First-principles data

Crystal & Symmetry & System & Theory & Remark & Result & measured \\
\hline
Ir1 O4 V1 & P2$_{1}$, No. 4 & - & hybrid DFT (HSE06) & - & calculated band-gap energy 1.27 eV & - \\
cobalt(II) iodide & - & nanosheet, two layers, turned 180°, I over a deeper I & DFT (r2SCAN) & - & highest spin moment of any atom 2.364 μ_B & - \\
F6 La1 Tl1 & Pmn2$_{1}$, No. 31 & - & DFT (r2SCAN) & - & cell volume per atom 13.5 Å^3/atom & - \\
Cs2LiGaF6 & R3m & - & DFT (r2SCAN) & - & static dielectric constant 7.9 & - \\
Ag2 K1 P1 S4 & I$\bar{4}$2m, No. 121 & - & DFT (r2SCAN) & - & calculated band-gap energy 1.57 eV & band gap = 2.92 eV (powder, optical absorption edge) \\
Mn3 Os1 & Immm, No. 71 & double counting: fixed, kelvin: 600 & PBEsol+DMFT at 600 K with a fixed double counting & - & percentage of magnetic-ion-derived states at the poorer edge of the DMFT gap E$_{g}$, reported as 0 if E$_{g}$ is zero or set by a wide band 0.0 % & - \\
β-mercury tetraborate & - & - & hybrid DFT (HSE06) & - & calculated band-gap energy 3.57 eV & - \\
Mg2 O3 Zn1 & C2/m, No. 12 & (100) facet, 6.4 Å film & HSE06@PBE & - & calculated band-gap energy 3.99 eV & - \\
Bi1 Pb1 Tl1 & P$\bar{6}$m2, No. 187 & - & anisotropic Eliashberg theory in PBEsol & - & critical temperature within the anisotropic Migdal–Eliashberg formalism 4.0 K & - \\
Cu3Au-type PtCu$_{3}$ & - & - & DFT (PBE) & - & N(E) within ~0.2 eV of E$_{F}$ 0.451 states/eV per atom; average v$_{F}$ 5.135 10⁵ m/s & - \\
Na2Ag2I & R-3m & - & r2SCAN+rVV10 & - & total magnetic moment per atom 0.00 μB/atom & - \\
C6 Pb1 Si5 & Cm, No. 8 & Ga$_\text{Si}$ center (site 3 of 5), 1 in 10 & DFT (LDA) & doubtful: it includes the strain energy of another functional's geometry & ΔE$_{sub}$ 1.98 eV & - \\
lithium aluminum disulfide & I$\bar{4}$2d, No. 122 & - & hybrid DFT (HSE06) & - & calculated band-gap energy 4.56 eV & - \\
Cs2O & Pbcn & - & DFT (PBE) & - & cell volume per atom 34.5 Å^3/atom & Cs2O (R-3m): volume = 33.10 Å³/atom (diffraction) \\
Tm3Cu4Si4 & Immm & - & DFT (r2SCAN) & - & calculated density 8.19 g cm⁻³; energy above the lowest-energy combination of other phases -11 meV/atom; DOS at E$_{F}$ 0.20 per eV per atom & - \\
Ca1 Cd1 H4 O4 & - & neutral v$_\text{H}$ center (site 2 of 2) in a sheet, 20-atom cell & DFT (PBE) & doubtful & ionisation energy 4.50 eV & - \\
Sr2CaCl6 & P-62m & - & the Bethe-Salpeter equation (on r2SCAN's bands) & - & Bethe-Salpeter binding energy E$_{b}$ of the first singlet exciton 0.624 eV; splitting between the lowest singlet and the lowest bright exciton 0.000 meV; total oscillator strength density of the lowest-lying bright exciton 0.30 per nm³; first bright exciton's oscillator strength in its most strongly absorbed polarisation 0.5 per nm³ & - \\
Na2MgSiS4 & Pc & - & DFT (PBEsol) & - & total magnetic moment per atom 0.00 μB/atom & - \\
KPbF3 & P213 & - & DFT (r2SCAN) & - & calculated smallest direct gap 4.89 eV & - \\
CaGaAlO4 & Imma & - & hybrid DFT (HSE06) & - & calculated smallest direct gap 5.08 eV; calculated density 4.25 g cm⁻³; energy above the lowest-energy combination of other phases 123 meV/atom & - \\
BaIr2Si2 & I4/mmm & - & DFT (r2SCAN) & - & calculated density 9.35 g cm⁻³; energy above the lowest-energy combination of other phases 57 meV/atom; E$_{coh}$ 6.03 eV atom⁻¹; DOS at E$_{F}$ 0.20 per eV per atom & - \\
Co1 La4 Li1 O8 & Cmmm, No. 65 & transition: Néel & r2SCAN+U fit to orders & - & Curie–Weiss temperature Θ$_{CW}$ from exchange parameters fitted to magnetic orderings -28 K & - \\
F9 Pb3 Rb2 Tl1 & P31m, No. 157 & - & DFT (r2SCAN) & - & cell volume per atom 19.5 Å^3/atom & - \\
niobium dihydride & Fm$\bar{3}$m, No. 225 & on the lattice of VH2 & DFT (r2SCAN) & - & N(E) within ~0.2 eV of E$_{F}$ 0.230 states/eV per atom; average v$_{F}$ 7.219 10⁵ m/s; ħω_p (directional average) 7.444 eV; direction-averaged ρλ 6.855 10⁻¹⁶ Ω m² & - \\